First-principles data

HSE06 run on Mn2FeCoC4 (I-4, no. 82), uniaxial strain ∥ [001]: -3.6%, transverse dimensions constant finished: net magnetic moment μ = 0.63 μB per atom
HSE06 run on Fe2AlB2 MAB phase finished: net magnetic moment μ = 0.60 μB per atom; vs measured: net moment 0.48 μB/atom (at 2 K, by magnetometry, on a single crystal)
r²SCAN run on Ti2FeZn3 (R-3m, no. 166) finished: net magnetic moment μ = 0.36 μB per atom
r²SCAN run on Sr6PaO8 (Fm-3m, no. 225) finished: net magnetic moment μ = 0.00 μB per atom
LDA+SOC run on ScTiFe4 (F-43m, no. 216) (remark: doubtful) finished: net magnetic moment μ = 0.92 μB per atom
r²SCAN run on NbOF (R-3, no. 148) finished: net magnetic moment μ = 0.00 μB per atom
r²SCAN run on K2V3O8 fresnoite (remark: the magnetic order is undecided) finished: net magnetic moment μ = 0.08 μB per atom
AM05 run on CsTmS2 (R-3m), +2% biaxial strain in the (0001) plane finished: net magnetic moment μ = 0.50 μB per atom
r²SCAN+rVV10 run on ZrW2O8 (zirconium tungstate) (P-1, no. 2) finished: net magnetic moment μ = 0.00 μB per atom
r²SCAN run on La4MgAl2SiO12 (R-3, no. 148) finished: net magnetic moment μ = 0.00 μB per atom
r²SCAN+U run on HgMoO4 (mercury(II) molybdate) (Cmcm, no. 63) finished: net magnetic moment μ = 0.00 μB per atom
PBEsol run on Ta4GaC3 (P6_3/mmc, no. 194) finished: net magnetic moment μ = 0.00 μB per atom
r²SCAN run on Be2PH (Cmcm, no. 63) finished: net magnetic moment μ = 0.00 μB per atom
r²SCANh run on Ac3CdP3Te (R3m, no. 160) finished: net magnetic moment μ = 0.00 μB per atom
r²SCAN run on CoRuZnSn (F-43m, no. 216) finished: net magnetic moment μ = 0.00 μB per atom
r²SCAN run on Sc3CuSn3 (C2/m, no. 12) finished: net magnetic moment μ = 0.03 μB per atom